DFT (r2SCAN) gives hexagonal Sr₇ClF₁₃ (P-6, #174) a high-frequency dielectric constant of 2.37, a minimum optical phonon frequency at q = 0 of -76 cm^-1 and a top of the phonon spectrum at Γ with the LO–TO correction applied of 412 cm^-1. DFT-PBE gives vacancy-ordered double perovskite Cs₂PdCl₆ an atomic volume of 32.8 Å3/atom. DFT-PBE predicts that vacancy-ordered double perovskite Rb₂SnCl₆ (Fm-3m, #225) has a mass density of 2.93 g cm⁻³, an energy above the convex hull of competing phases of -98 meV/atom and an E_coh per atom of 3.01 eV/atom. a calculation of effective masses (r2SCAN on HSE06+D3's structure, without spin-orbit coupling) gives AsI3 (R-3) a ⟨mh*⟩ of 1.59 m_0, a m*_DOS,e of 2.99 m_0, a smallest principal value of the conduction-band effective mass tensor of 1.00 m_0, a largest principal value of the conduction-band effective mass tensor of 1.03 m_0, an energy of the next band above the CBM at the same k-point, relative to the CBM of 0.17 eV and a DOS effective mass md* for holes of 4.76 m_0. DFT (LDA) gives a two-dimensional crystal of monoclinic SnSSe (C2/m, #12) (2-layer stack) an energy of cleavage of 0.21 J m-2. PET-OMat-S+D3(BJ) (machine-learned potential) gives zinc-blende AlP (F-43m) a directionally averaged lattice thermal conductivity κL at 300 K of 95.70 W/(m K) and an average lattice thermal conductivity of the isotopically pure crystal at 300 K of 95.70 W/(m K). In the lab, it shows a thermal conductivity of 90 W/(m K) (300 K). PBE+D3(BJ) predicts that a two-dimensional crystal of monoclinic MoReS₄ (molybdenum rhenium sulfide) (Cm, #8) (2-layer stack) has an energy of cleavage of 0.59 J m-2. PBE+SOC predicts that cubic KBr (potassium bromide) (Fm-3m, #225) (at the lattice parameters of RbBr) has an average electron effective mass of 0.40 m_0. In the lab, unstrained KBr (Fm-3m) shows an electron mass of 0.7 m_e (polaron mass, cyclotron resonance). DFT (r2SCAN) predicts that hexagonal Cs₃Mn₂ZnF₉ (cesium manganese zinc fluoride) (P6₃/mmc, #194) has a largest local magnetic moment (spin contribution) of 4.610 μB. DFT (r2SCAN) predicts that tetragonal AlTaO₄ (aluminum tantalum oxide) (I4₁md, #109) has a highest piezoelectric coupling k² for thickness-longitudinal vibration of 1.3 %, a highest longitudinal piezoelectric charge constant of 2.5 pC/N, a largest e33 over all crystal orientations of 1.05 C/m², a maximum e31,f of 0.41 C/m², a largest g33 over all crystal orientations of 15.1 mV m/N and a maximum energy harvesting figure of merit e31,f²/ε of 0.7 GPa. r2SCAN+rVV10 gives CaAs (P-62m) a ΔEf of -1.29 eV/atom. hybrid DFT (HSE06) gives cubic LiBa₂CuH₆ (lithium barium copper hydride) (Fm-3m, #225) a computed electronic band gap of 2.06 eV. r2SCAN+U gives tetragonal Sr₂FeCrO₆ (strontium iron chromium oxide) (I4mm, #107) a magnetic moment of 0.60 μB per atom. DFT-PBEsol gives ZrSiC2 (P3m1) (+2.4% uniaxial strain along [11-20]) a harmonic mean of the directional hole effective masses of 0.283 m_0, an arithmetic mean of the Voigt and Reuss shear moduli of 54.03 GPa, an aggregate Young's modulus Y (VRH) of 145.6 GPa, an energy relative to the unstrained structure of 4.074 meV/atom and an applied uniaxial stress (σ > 0 for tension) of 4.089 GPa. r2SCAN, of the electrons alone, at long wavelengths predicts that NdVO4 (I41/amd) has a refractive index n of 1.977 and a refractive index anisotropy (Δn) of 0.202. hybrid DFT (HSE06) gives alpha-YSF (P4/nmm) a computed minimum vertical gap between the valence and conduction bands of 2.23 eV. PET-OMat-S (machine-learned potential) predicts that tetragonal LaC₂ (I4/mmm, #139) has a lowest zone-center optical phonon frequency (negative if imaginary) of 262.1 cm^-1. r2SCAN+rVV10 predicts that ZnSb2 (P43212) has a mass density of 6.37 g cm⁻³ and an E_coh per atom of 2.41 eV/atom. DFT (r2SCAN) predicts that δ-YH₂ has a phonon-limited resistivity at 300 K along the most conductive direction (r2SCAN) of 15.97 μΩ·cm, a r2SCAN electrical resistivity anisotropy ratio (max/min) of 1, a Ziman resistivity ρe-ph at T = 77 K of 2.08 μΩ·cm, a phonon-limited temperature coefficient of resistivity α (r2SCAN, 300 K) of 0.41 % per K, a τ_Drude (300 K, r2SCAN) of 13.6 fs and a r2SCAN plasma frequency of 4.75 eV. In experiments on YH2 (Fm-3m), the plasma energy is 4.45 eV (film, ellipsometry). DFT (r2SCAN) predicts that zinc-blende CdTe (F-43m) has an atomic volume of 35.2 Å3/atom. As measured, CdTe (F-43m) has a volume of 34.01 Å³/atom (diffraction). DFT (r2SCAN) gives hexagonal AlNb₃O₆ (aluminum niobium oxide) (P6₃22, #182) a ΔEf of -2.71 eV/atom. DFT-PBEsol predicts that orthorhombic HfTa₃Si₄ (hafnium tantalum silicide) (Pmm2, #25) has a mass density of 10.80 g cm⁻³, a ⟨dNN⟩ of 2.666 Å, a unit-cell edge length a of 3.218 Å, a unit-cell edge length b of 8.130 Å, a lattice parameter c of 4.901 Å and an average distance from the Hf site to its 10 nearest neighbors of 2.806 Å. r2SCAN+rVV10 predicts that BaZrTe3 (Pnma) has a computed electronic band gap of 0.35 eV. DFT-PBEsol gives hexagonal ThPtGa intermetallic (P-62m, #189) a phonon contribution to the resistivity at T = 300 K along the best-conducting axis of 32.83 μΩ·cm, a resistivity anisotropy ρ_max/ρ_min of 1.52, a Ziman resistivity ρe-ph at T = 77 K of 8.82 μΩ·cm, a phonon-limited TCR at 300 K of 0.344 % per K, a τ_Drude(300 K) of 14.5 fs and a PBEsol plasma energy of 2.82 eV. r2SCAN with spin-orbit coupling predicts that hexagonal ordered Rb₀.₅Na₀.₅GaAs (P-6m2, #187) has an energy gap at the r²SCAN level with spin–orbit interaction of 0.00 eV and a topologically nontrivial band gap (r2SCAN) of 0.00 eV. BLYP predicts that rock-salt YS (Fm-3m, #225) has a computed electronic band gap of 0.00 eV. In the lab, YS (Fm-3m) shows a band gap of 0 eV (a metal, no gap). r2SCAN+rVV10 predicts that Cs2HgO2 (I4/mmm) has a mass density of 6.04 g cm⁻³, an energy above the convex hull of competing phases of -221 meV/atom and an E_coh per atom of 2.80 eV/atom. DFT-PBEsol gives monoclinic Te₂P₂O₉ (Cc, #9) (uniaxial strain ∥ [100]: +1%) an atomic volume of 13.3 Å3/atom. Experimentally, unstrained Te2P2O9 (Cc) has a volume of 13.21 Å³/atom (298 K, diffraction). DFT (r2SCAN) predicts that hexagonal GdAuSi (gadolinium gold silicide) (P-6m2, #187) has a shear modulus μ of 50 GPa and an elastic modulus of 128 GPa. DFT (r2SCAN) predicts that monoclinic NaSi₂BO₆ (C2, #5) has a mass density of 2.62 g cm⁻³, an energy above the convex hull of competing phases of 33 meV/atom and an E_coh per atom of 6.14 eV/atom. DFT (r2SCAN) gives Lu (P63/mmc) (+3% biaxial strain in the (0001) plane) a D(E) averaged from about 0.2 eV below to about 0.2 eV above EF of 1.645 states/eV per atom, a Fermi-surface average of vF of 3.068 10⁵ m/s, a Drude ħω_p (rms average over x, y and z) of 4.043 eV, a bare in-plane plasma frequency ωp,ab of 3.491 eV, a Drude plasma frequency for light polarized along c of 4.968 eV and a ⟨ρλ⟩ (orientational average) of 10.43 10⁻¹⁶ Ω m². PBEsol+DMFT at 600 K with a fixed double counting, paramagnetic gives LiFePd2 (Fm-3m) (double counting: fixed, kelvin: 600) a PM-state E_gap (DMFT) of 0.0 eV, a largest PM-state long-lived site magnetic moment along one axis calculated with DMFT of 3.0 μB and a largest equal-time local moment ⟨m_z²⟩^(1/2) from dynamical mean-field theory (DMFT) of 3.06 μB.